DFT results

## tetragonal rutile SnO2
the Bethe-Salpeter equation (on r2SCAN's bands) results
lowest singlet exciton binding energy from the Bethe–Salpeter equation: 0.180 eV
ΔE_ST: 11.8 meV
energy spacing from the lowest singlet exciton (S_1) to the first nondark one: 180 meV
lab value: exciton binding energy 0.033 eV (rutile, single crystal, 1.3 K, Rydberg of series n = 2 to 5, exciton absorption series)

## monoclinic CsCoTiSe3 (P2_1/m)
r2SCAN+rVV10 results
electron effective mass along b: 0.51 m0
electron m* at 9° relative to the c axis: 2.0 m0
m_e* (9° from a*): 11 m0

## tetragonal V2MnCoIr2Al2 (P-4m2), 193Ir Mössbauer parameters
r2SCAN meta-GGA results
site-averaged isomer shift δ_IS (rel. to Ir metal): 1.17 mm/s

## rhombohedral CrHfN2 (R-3m)
r2SCAN meta-GGA results
reflectivity for light of wavelength 450 nm: 22 %
reflectivity for light of wavelength 550 nm: 30 %
reflectivity for light of wavelength 633 nm: 22 %
reflectivity for light of wavelength 650 nm: 21 %

## hexagonal YNi2Pt3 (P6/mmm)
r2SCAN meta-GGA results
average imaginary part of the interband relative permittivity (800–2500 nm): 53

## hexagonal ZnTe (P6_422), at 4 GPa
DFT (PBEsol) results
average volume per atom: 23.6 Å^3/atom
lab value: ZnTe (F-43m) at ambient pressure: volume 28.22 Å³/atom (diffraction)

## tetragonal Sr10Bi4O3 (I4/mmm), neutral Bi antisite on the Sr site (site 2 of 4), 34-atom cell
vdW-DF2 results
remark: doubtful
density of states within about 0.4 eV of the Fermi energy: 0.300 states/eV per atom

## NiPdZnGa (F-43m)
r2SCAN meta-GGA results
σ_abs/V for a small spherical nanoparticle in water at λ = 400–700 nm: 25 μm²/μm³
σ_abs/V for a small spherical nanoparticle in water at λ = 700–1350 nm: 6.4 μm²/μm³

## tetragonal ScZrPdIn (P4mm)
r2SCAN meta-GGA results
D(E_F): 0.70 per eV per atom

## Hf5MoRu4 (P4/mmm)
r2SCAN meta-GGA results
σ_abs/V for a small spherical nanoparticle in water at λ = 400–700 nm: 12 μm²/μm³
σ_abs/V for a small spherical nanoparticle in water at λ = 700–1350 nm: 5.0 μm²/μm³

## monoclinic LiCaMgSiN3 (C2/m), C atom occupying a N lattice site (4-fold site), 1 in 12
r2SCAN+rVV10 results
total spin moment per cell: 1 Bohr magnetons
largest on-site spin moment: 0.380 Bohr magnetons

## SrLa2AlN (P4/mmm)
r2SCAN meta-GGA results
average volume per atom: 27.2 Å^3/atom

## BaNi3Ge2 (P63/mmc)
r2SCAN meta-GGA results
imaginary part of the interband dielectric function at 3 eV: 7.3
imaginary part of the interband dielectric function at 5 eV: 7.6

## Mn2Fe3Pt2Co (Pmm2)
DFT (PBEsol) results
lowest zone-centre optic mode frequency (negative when imaginary): 126.6 1/cm

## monoclinic TiIr2 (C2/m)
r2SCAN meta-GGA results
stiffness matrix element C44: 208 GPa
stiffness matrix element C55: 138 GPa
stiffness matrix element C66: 196 GPa
stiffness matrix element C15: 22.2 GPa
stiffness matrix element C25: 5.6 GPa
stiffness matrix element C35: -43.7 GPa

## orthorhombic TlThCl5 (Immm)
r2SCAN+rVV10 results
electron DOS mass m_de: 4.1 m0
effective density of states for electrons at room temperature: 2.1e+20 cm^-3
energy of the next conduction band above the lowest one: 0.12 eV
effective mass (holes): 0.96 m0
effective hole mass for density of states calculations: 3.3 m0
effective density of states for holes at room temperature: 1.5e+20 cm^-3

## orthorhombic Nb2SeO6 (Cmm2)
r2SCAN+rVV10 results
density ρ: 4.35 g cm⁻³
energy relative to competing phases: 128 meV atom⁻¹
atomization energy per atom: 5.99 eV per atom

## orthorhombic La4ZnSi3 (Pmm2)
r2SCAN meta-GGA results
bulk modulus B: 62 GPa

## Rb2NaMnF6 (I4/mmm)
r2SCAN+U results
Curie transition temperature: 0.75 K
magnetic ordering temperature in the mean-field approximation: 1.3 K
T_CW: 1.3 K
spin wave (SW) bandwidth W_SW: 0.55 meV
spin wave stiffness parameter D_sw: 0.59 meV Å²
micromagnetic exchange constant: 0.01 pJ/m
lab value: Curie-Weiss temperature -8 K (powder, magnetic susceptibility)

## tetragonal Rb2CdSnTe4 (I-42m)
HSE06 hybrid DFT results
average volume per atom: 37.7 Å^3/atom

## rhombohedral SrAlInSnO6 (R3)
SevenNet-l3i5 (machine-learned potential) results
average volume per atom: 12.7 Å^3/atom

## In5AlN6 (P3m1), neutral In vacancy (site 4 of 5), 36-atom cell
PBEsol0 results
total spin moment per cell: 3 Bohr magnetons
largest on-site spin moment: 0.593 Bohr magnetons

## triclinic C16H12BrNO2 (P-1)
r2SCAN+rVV10 results
convex hull distance ΔE_hull: 256 meV atom⁻¹
atomization energy per atom: 5.20 eV per atom
density ρ: 1.73 g cm⁻³

## tetragonal La2Pd4Zn3In (P-4m2)
r2SCAN meta-GGA results
a: 4.371 angstrom
c-axis lattice parameter: 10.57 angstrom